1. tetragonal Cs2AgMnCl6 (space group P4/mmm, No. 123): r2SCAN+U+rVV10 maximum local magnetic moment 4.19 μB, magnetization 0.18 T, spin polarization ratio at the Fermi energy (absolute value) 58 %, energy by which FM order is favored over the best competing order 21 meV per magnetic atom
2. tetragonal LiGa2Al2 (space group I4/mmm, No. 139): PBEsol 300 K nanowire resistivity for a square cross section 8 nm on a side 22.1 μΩ cm
3. monoclinic AgHgAsS3 (space group Cc, No. 9), (001) plane strained biaxially by +1%, remaining dimensions unchanged: PBE CBM effective mass 0.51 mₑ
4. crystal of GaAs grown under hydrogen at 10^0 bar, anion share 0.5 and a temperature of 600 °C, with beryllium doping of 10^18.5 per cm³: r2SCAN log10 p (cm^-3) 18.50, log₁₀ of the solubility C_sol in cm⁻³ 20.37, supersaturation Δμ -0.721 eV
5. monoclinic SnGeSb4S8 (space group Cm, No. 8): PBE m_h* (harmonic average over directions) 0.219 mₑ
6. orthorhombic ZnCo(SeO3)2 (space group Pnn2, No. 34): r2SCAN+U cell volume per atom 16 Å^3/atom
7. rhombohedral yttrium monoaluminate (YAlO3) (space group R-3c, No. 167): r2SCAN area-weighted mean surface energy from the Wulff construction 1.51 J/m², Wulff area fraction of the main facet family 49 %, Wulff shape flatness 1.03, Wulff shape elongation 1, formation energy at a particle size of 5 nm -3.487 eV per atom
8. monoclinic calcium monoaluminate (CaAl2O4) (space group C2, No. 5): r2SCAN ΔH_f -3.3 eV per atom [observed: CaAl2O4 (monoclinic, P21/c): formation enthalpy -2323 kJ/mol, or -3.439 eV/atom]
9. EuH2B2O3 (space group P63cm): r2SCAN density 5.16 g/cm³, decomposition energy ΔE_d (compound minus competing phases) 13 meV per atom, E_coh 5.49 eV per atom
10. rhombohedral yttrium oxide chloride: r2SCAN total magnetic moment per atom 0.0 μB per atom
11. 1T-titanium(IV) selenide, nanosheet, 3-layer: PBE+D3(BJ) cleavage energy 0.6 J/m²
12. B20 PtAl, pressure: 7.5 GPa: LDA cell volume per atom 14 Å^3/atom
13. NaLi2AsS4 (space group Pmn21): r2SCAN density 2.29 g/cm³, E_coh 3.31 eV per atom
14. tetragonal CaSmAlO4 (space group I4mm, No. 107): r2SCAN+rVV10 shear modulus G 112 GPa, Young's modulus 279 GPa
15. SrCuScS3 (space group Cmcm): r2SCAN energy change ΔE on giving off solid S 1.24 eV per atom, mass of sulfur liberated in step 1 relative to initial sample mass 5.5 %
16. orthorhombic Ba3CuPdO5 (space group Cmmm, No. 65): r2SCAN density 6.17 g/cm³, decomposition energy ΔE_d (compound minus competing phases) 68 meV per atom, E_coh 4.83 eV per atom
17. tetragonal SnH2 (space group I4/mmm, No. 139): PBEsol electronic DOS in a window of about ±0.2 eV centered on the Fermi energy 0.223 states/eV per atom, average Fermi velocity 10.85 10⁵ m/s
18. TlAl2AsS2 (space group P-4m2): r2SCAN+rVV10 density 4.79 g/cm³, decomposition energy ΔE_d (compound minus competing phases) 75 meV per atom, E_coh 4.00 eV per atom
19. tetragonal Ca5Pt2Al (space group I4/mcm, No. 140): r2SCAN calculated E_g 0.0 eV
20. hexagonal ferric iodate (Fe(IO3)3) (space group P6_3, No. 173): r2SCAN+rVV10 maximum local magnetic moment 3.92 μB, magnetization 0.00 T, energy by which FM order is favored over the best competing order -11 meV per magnetic atom [observed: ordered moment 4.08 μB (for Fe, 1.6 K, neutron powder diffraction)]
21. Heusler HfNi2Al: PBEsol (remark: without LO-TO splitting) maximum zone-center phonon frequency (no LO-TO splitting) 288 cm⁻¹
22. B2 muriate of potash (space group Pm-3m, No. 221): PBE orientationally averaged electronic relative permittivity ε_r,∞ 2.550, n_avg (long-wavelength limit, mean over directions) 1.597, birefringence Δn (n_e − n_o) 0.000 [observed: KCl (Fm-3m): electronic permittivity 2.1 (table mostly at 300 K); KCl (sylvite): refractive index 1.49 (at 589 nm, mineral)]
23. rhombohedral Li8CeO6 (space group R-3, No. 148): r2SCAN smallest separation ΔE_min to the next band for near-edge hole states 0.06 eV
24. trigonal YBiTe3 (space group P3m1, No. 156): rev-vdW-DF2 calculated E_g 1.0 eV
25. trigonal LaY2Si (space group P-3m1, No. 164): r2SCAN density 4.33 g/cm³, E_coh 4.47 eV per atom, DOS at E_F 1.016 per eV per atom
26. wurtzite aluminium nitride, pressure: 2 GPa: PET-OMat-S (machine-learned potential) lowest q = 0 optical phonon frequency ν_opt (minus sign if imaginary) 230.1 cm⁻¹
27. tetragonal ordered Mg2Si0.5Ge0.5 (space group P4/mmm, No. 123): LDA bulk modulus B 58 GPa
28. monoclinic Al2CrSe2S2 (space group C2/m, No. 12): r2SCAN+rVV10 total magnetic moment per atom 0.0 μB per atom
29. tetragonal InGa6ScN8 (space group P-42m, No. 111), in the unit cell of InGa6AlN8: PBE ⟨d_NN⟩ 1.974 Å, avg. NN distance at the Sc site (4 neighbors) 2.051 Å
30. hexagonal Mg2AuAl3 (space group P6_3/mmc, No. 194): r2SCAN total magnetic moment per atom 0.0 μB per atom
31. orthorhombic BaPd2Si (space group Pmmn, No. 59): r2SCAN DOS at E_F 0.366 per eV per atom
32. hexagonal CaCuAs (space group P6_3/mmc, No. 194): r2SCAN calculated minimum direct band gap 0.91 eV